At the Boltzmann equation in the hybrid HSE06 level, zinc-blende ZnS shows a share of the lattice thermal conductivity that is tunnelling between modes at 300 K by the Boltzmann equation in HSE06 of 1.00 %, a ratio of the best direction's lattice thermal conductivity to the worst's at 300 K by the Boltzmann equation in HSE06 of 1.00, a lattice thermal conductivity in HSE06 at 300 K in the worst direction of 35.4 W/(m K), a mean width of the phonons, as a share of their frequency, at 300 K by the Boltzmann equation in HSE06 of 1.90 % and a mean lattice thermal conductivity at 300 K by the Boltzmann equation in HSE06 of 35.36 W/(m K). Experimentally, it has a thermal conductivity of 27 W/(m K) (cubic, single crystal, undoped).
According to Boltzmann equation in the hybrid HSE06, hexagonal Y2O2S has a share of the lattice thermal conductivity that is tunnelling between modes at 300 K by the Boltzmann equation in HSE06 of 0.87 %, a ratio of the best direction's lattice thermal conductivity to the worst's at 300 K by the Boltzmann equation in HSE06 of 1.44, a lattice thermal conductivity in its worst direction at 300 K by the Boltzmann equation in HSE06 of 11.63 W/(m K), a mean width of the phonons, as a share of their frequency, at 300 K by the Boltzmann equation in HSE06 of 1.13 % and a mean lattice thermal conductivity in HSE06 at 300 K of 15.02 W/(m K).
At the Boltzmann equation in the hybrid HSE06 level, Hf7Sr2O16 in R-3 shows a share of the lattice thermal conductivity that is tunnelling between modes at 300 K by the Boltzmann equation in HSE06 of 11.37 %, a ratio of the best direction's lattice thermal conductivity to the worst's at 300 K by the Boltzmann equation in HSE06 of 1.18, a lattice thermal conductivity in HSE06 at 300 K in the worst direction of 5.35 W/(m K), a mean width of the phonons, as a share of their frequency, at 300 K by the Boltzmann equation in HSE06 of 2.43 % and a mean lattice thermal conductivity at 300 K by the Boltzmann equation in HSE06 of 5.66 W/(m K).
At the Boltzmann equation in the hybrid HSE06 level, SnZnAsP in I2_12_12_1 shows a share of the lattice thermal conductivity that is tunnelling between modes at 300 K by the Boltzmann equation in HSE06 of 0.00 %, a ratio of the best direction's lattice thermal conductivity to the worst's at 300 K by the Boltzmann equation in HSE06 of 1.07, a lattice thermal conductivity in its worst direction at 300 K by the Boltzmann equation in HSE06 of 21.95 W/(m K), a mean width of the phonons, as a share of their frequency, at 300 K by the Boltzmann equation in HSE06 of 0.80 % and a mean lattice thermal conductivity in HSE06 at 300 K of 22.46 W/(m K). When SnZnAsP (alloy, I-42d) is measured, the thermal conductivity is 2.3 W/(m K) (300 K, flash thermal diffusivity).